Simulation summary

r2SCAN+U ΔSCF, scaled to measurement run on monoclinic Li₃CaLuSiN₄ (P2₁/m, #11) finished: estimated energy of the first Ce³⁺ 4f–5d absorption band = 1.89 eV
r2SCAN+U ΔSCF, scaled to measurement run on tetragonal CsBa₂Sr₄Ca₂H₅S₆ (I4/mmm, #139) finished: estimated energy of the first Ce³⁺ 4f–5d absorption band = 2.16 eV
PBEsol ΔSCF, scaled to measurement run on CaAlBO4 (Pnma) finished: estimated energy of the first Ce³⁺ 4f–5d absorption band = 3.50 eV